First-principles data

r2SCAN+rVV10 run on CrTa2Te2Se4 (Pc) finished: volume = 23.6 Å³/atom
r²SCAN run on TiAgZn4 (P4/mmm) finished: volume = 14.9 Å³/atom
r²SCAN run on TaTi3P4 (C2), 8 GPa finished: volume = 14.9 Å³/atom
r²SCAN run on ScZr (P-6m2) finished: volume = 24.0 Å³/atom
r²SCAN run on Y4GaCBi (Cmcm) finished: volume = 25.6 Å³/atom
r2SCAN+U+rVV10 run on MgCrSnCl6 (Cc) finished: volume = 24.6 Å³/atom
r²SCAN run on Sc4SnSbO (Cmcm) finished: volume = 20.1 Å³/atom
r²SCAN run on tungsten dioxide (WO2) (I4_1/a) finished: volume = 11.1 Å³/atom; vs experimental value: WO2 (P21/c): volume = 11.09 Å³/atom (diffraction)
r²SCAN run on NaSn5 (P-421m) finished: volume = 30.1 Å³/atom
r²SCAN run on CsZnAlF6 (Imma) finished: volume = 14.4 Å³/atom
r2SCAN+U run on MgV3O7 (Pmmn) finished: volume = 12.0 Å³/atom
r²SCAN run on Ir3Ga2B (Pmm2) finished: volume = 13.2 Å³/atom